Simulation summary

LaMgB12 (space group P4/mmm) was studied in r²SCAN, where its unscreened plasma energy of free electrons equals 3.58 eV, its least unscreened plasma energy over polarisations equals 3.18 eV, its lowest plasmon equals 17.70 eV, its sunlight absorbed by an opaque piece equals 65 %, its daylight through a 10 nm film equals 65 % and its width of hyperbolic range equals 0.00 eV.
NiPt4 (space group R-3m, no. 166) was studied in r²SCAN, where its volume equals 14.6 Å³/atom.
Within PBEsol, MgAlSiN3 (space group P2_1, no. 4) is found to have an energy of formation of -1.34 eV/atom.
amorphous Ga13Ge7Sb50S30 was studied in r²SCAN+rVV10 (remark: a learned potential made the glass; the alloy has partly unmixed), where its density equals 5.04 g/cm³.
K4H3F (space group Pm-3m, no. 221) was studied in r²SCAN, where its energy above hull equals 9 meV/atom, its cohesive energy equals 2.35 eV/atom and its density equals 1.75 g/cm³.
In experiments on Lu2Ge2O7 (P41212), the volume is 12.43 Å³/atom (diffraction). Within r²SCAN, pyrochlore Lu2Ge2O7 is found to have a volume of 10.8 Å³/atom.
Within r²SCAN+U, TiTaO3 (space group Pmmn, no. 59) (remark: the magnetic order is undecided) is found to have a net moment of 0.10 μB/atom.
Neutral H in an interstitial position in Pt4PdCu4 (space group I4/mmm, no. 139) (27-atom cell, from the pure elements) was studied in r²SCAN, where its defect formation energy equals 0.33 eV.
Within r²SCAN, Pt2TaGa (space group P6_3/mmc, no. 194) is found to have a quadrupole coupling size (Ga) of 50.1 MHz and a highest NQR line (Ga) of 25.1 MHz.
Sn2In2Te5 (space group P3m1, no. 156) (P3m1 order with 36% unlike pairs) was studied in r²SCAN+rVV10, where its energy of formation equals -0.33 eV/atom.
Zr4BN (space group Imma) was studied in r²SCAN, where its superconducting temperature at other mu star (0.10) equals 0.00 K and its superconducting temperature at other mu star (0.16) equals 0.00 K.
Mg2GaAs (space group Cm) was studied in r²SCAN, where its interband ε2 (0.5 eV) equals 6.2, its interband ε2 (0.75 eV) equals 6.7, its interband ε2 (1 eV) equals 7.2, its interband ε2 (1.25 eV) equals 6.4, its interband ε2 (1.5 eV) equals 12 and its interband ε2 (2 eV) equals 15.